Ruthenium
First ionization energy: 7.36 eV

Dysprosium
First ionization energy: 5.94 eV

Krypton
First ionization energy: 14.00 eV

Hafnium
First ionization energy: 6.83 eV